First-principles data

Compound  Symmetry  Method  Result  lab value
HfO(SO4)  Pnma  r²SCAN  directionally averaged high-frequency permittivity 2.76  -
W₂SeS₃  Pm  r²SCAN  directionally averaged high-frequency permittivity 11.00; average static dielectric constant 11.0; average polar phonon energy 33 meV; average phonon energy ⟨ħω⟩ 32 meV  -
CdGa₄Sb₄S  R3m  r2SCAN+rVV10 and r2SCAN  directionally averaged high-frequency permittivity 12.70  -
germanium(II) oxide  Pca2₁  r²SCAN  directionally averaged high-frequency permittivity 5.10; average static dielectric constant 10.0; average polar phonon energy 68 meV; average phonon energy ⟨ħω⟩ 38 meV  -
CsSn₂Cl₅  I4/mcm  r2SCAN+rVV10 and r2SCAN  directionally averaged high-frequency permittivity 3.80  -
YF3  P63cm  r²SCAN  directionally averaged high-frequency permittivity 2.66  YF3 (Pnma): electronic permittivity = 2.397 (along b, 295 K, polarized infrared reflectance)